Measured properties

Task: give the experimental result for TiPtGe (Pnma, 12 atoms per cell, quoted from experiment).
Answer: cell volume V 185.2 Å³, or 15.43 Å³ per atom

Q: What cell volume V has been measured for C5H10O3N2 (P212121, Z = 4, 12 K, diffraction)?
A: 688.6 Å³, or 8.61 Å³ per atom.

Task: give the experimental result for K2Se (cF12, Fm-3m, 12 atoms per cell).
Answer: cell volume V 454.8 Å³, or 37.90 Å³ per atom

Task: give the experimental result for AgAlS2 (I-42d, 16 atoms per cell, experiment).
Answer: cell volume V 331.5 Å³, or 20.72 Å³ per atom

Q: What cell volume V has been measured for ZrV2O7 (cubic, Pa-3, Z = 4, ceramic, 773 K, XRD Rietveld refinement)?
A: 680.3 Å³, or 17.01 Å³ per atom.

Q: What cell volume V has been measured for CsNdCdTe3 (Cmcm, 24 atoms per cell, 293 K, diffraction)?
A: 916.7 Å³, or 38.20 Å³ per atom.

Task: give the experimental result for PtSb (NiAs type, P63/mmc, Z = 2, composition may deviate from nominal).
Answer: cell volume V 80.8 Å³, or 20.20 Å³ per atom

Task: give the experimental result for OsSi (cubic FeSi type, P213, 8 atoms per cell, 300 K).
Answer: cell volume V 105.8 Å³, or 13.22 Å³ per atom

Task: give the experimental result for C13H10N (C2, 96 atoms per cell, 150 K, diffraction).
Answer: cell volume V 953.3 Å³, or 9.93 Å³ per atom

Q: What cell volume V has been measured for YSF (hexagonal β, P63/mmc, 12 atoms per cell, powder, X-ray diffraction)?
A: 234.5 Å³, or 19.54 Å³ per atom.

Q: What cell volume V has been measured for UNiSb2 (P4/nmm, 8 atoms per cell)?
A: 169.6 Å³, or 21.20 Å³ per atom.

Q: What cell volume V has been measured for CuSn (NiAs type, P63/mmc, 4 atoms per cell)?
A: 77.33 Å³, or 19.33 Å³ per atom.

Q: What cell volume V has been measured for NaZr2(PO4)3 (NZP type (β), rhombohedral, R-3c, hexagonal axes, Z = 6, powder, X-ray diffraction)?
A: 1535 Å³, or 14.22 Å³ per atom.

Q: What cell volume V has been measured for BiH9C3 (P-1, Z = 2, 150 K, diffraction)?
A: 294.2 Å³, or 11.32 Å³ per atom.

Q: What cell volume V has been measured for GdCr4Al8 (CeMn4Al8 type, I4/mmm, Z = 2)?
A: 412.3 Å³, or 15.86 Å³ per atom.

Q: What cell volume V has been measured for C18H16IS8 (P-1, 43 atoms per cell, 293 K, diffraction)?
A: 549.5 Å³, or 12.78 Å³ per atom.

Task: give the experimental result for SnS (NaCl type, Fm-3m, Z = 4, 298 K).
Answer: cell volume V 195.1 Å³, or 24.39 Å³ per atom

Q: What cell volume V has been measured for Y2O2Bi (ThCr2Si2 type, I4/mmm, 10 atoms per cell, polycrystal, nominal O content x = 1.1, reductive, powder XRD Rietveld)?
A: 198.6 Å³, or 19.86 Å³ per atom.

Task: give the experimental result for CuH3C5SIN3 (P21/c, 56 atoms per cell, 293 K, diffraction).
Answer: cell volume V 872.5 Å³, or 15.58 Å³ per atom

Task: give the experimental result for Ga5Mg2 (Ga5Mg2 type, I4/mmm, 28 atoms per cell).
Answer: cell volume V 528.3 Å³, or 18.87 Å³ per atom

Task: give the experimental result for Cu3Se2 (umangite, P-421m, 10 atoms per cell).
Answer: cell volume V 175.7 Å³, or 17.57 Å³ per atom

Q: What cell volume V has been measured for H10C5Br2O2 (P21/c, Z = 4, 173 K, diffraction)?
A: 819.2 Å³, or 10.78 Å³ per atom.

Q: What cell volume V has been measured for YbZn2P2 (P-3m1, Z = 1, X-ray diffraction)?
A: 95.51 Å³, or 19.10 Å³ per atom.

Task: give the experimental result for NiMnSb (half-Heusler, F-43m, 12 atoms per cell).
Answer: cell volume V 205.8 Å³, or 17.15 Å³ per atom

Q: What cell volume V has been measured for La2NiGa10 (Ce2NiGa10 type, I4/mmm, Z = 2)?
A: 486.5 Å³, or 18.71 Å³ per atom.

Task: give the experimental result for GaP (zincblende, F-43m, Z = 4).
Answer: cell volume V 161.8 Å³, or 20.23 Å³ per atom

Task: give the experimental result for La2O3Mn2Se2 (tetragonal 2322 layered oxyselenide, I4/mmm, 18 atoms per cell, 300 K, powder diffraction).
Answer: cell volume V 321.6 Å³, or 17.87 Å³ per atom

Q: What cell volume V has been measured for CoSn (CoSn type (B35), P6/mmm, Z = 3)?
A: 102.9 Å³, or 17.14 Å³ per atom.

Task: give the experimental result for CeOI (tetragonal, P4/nmm, 6 atoms per cell, 19.4 K, powder neutron diffraction).
Answer: cell volume V 153.4 Å³, or 25.56 Å³ per atom

Q: What cell volume V has been measured for RbCl (NaCl structure, Fm-3m, Z = 4, 300 K)?
A: 285 Å³, or 35.63 Å³ per atom.

Task: give the experimental result for Lu2Fe17 (Th2Ni17 type, P63/mmc, 38 atoms per cell).
Answer: cell volume V 505.6 Å³, or 13.31 Å³ per atom

Q: What cell volume V has been measured for Co2TaAl (Fm-3m, Z = 4, 298 K)?
A: 208.5 Å³, or 13.03 Å³ per atom.